Calculated properties

[DFT (r2SCAN)] Zn11Yb [I4_1/amd]: width of the hyperbolic region = 0.00 eV, absorptive part ε_2 of the interband dielectric function averaged from 800 to 2500 nm = 58
[r2SCAN+U] double perovskite bismuth iron chromium oxide: calculated minimum direct band gap = 1.85 eV, calculated fundamental gap including spin–orbit effects = 1.78 eV [experimental value: Bi2FeCrO6 (phase not stated): band gap 1.5 eV (solar cell absorber, gap depends on Fe/Cr ordering); Bi2FeCrO6 (alloy, R3c): band gap 2.7 eV (film, optical transmission)]
[hybrid DFT (HSE06)] SnGeVO6 [P4_2nm]: maximum magnitude of the atomic-sphere moment μ(V) = 0.82 μB
[sX-LDA] ZrHfN [P3m1]: DOS within ~0.2 eV of E_F = 0.779 states/eV per atom, mean Fermi velocity ⟨v_F⟩ = 3.509 10⁵ m/s
[DFT (r2SCAN)] AgAlSnSe4 [Imma]: energy above the ground-state hull = 33 meV atom⁻¹, cohesive energy per atom = 3.41 eV atom⁻¹, theoretical density = 5.60 g/cm3, formation enthalpy with spin-orbit coupling = -0.570 eV atom⁻¹
[DFT (r2SCAN)] Ga3In2P4Sb [Cm]: volume per atom = 23.9 Å³ per atom
[PET-OMat-S+D3(BJ) (machine-learned potential)] ZrSHBr [R3m], nanosheet, N = 2 layers: cleavage energy = 0.45 J/m^2
[hybrid DFT (HSE06)] K2ZnCl4 [Pnma]: calculated band gap E_g = 5.96 eV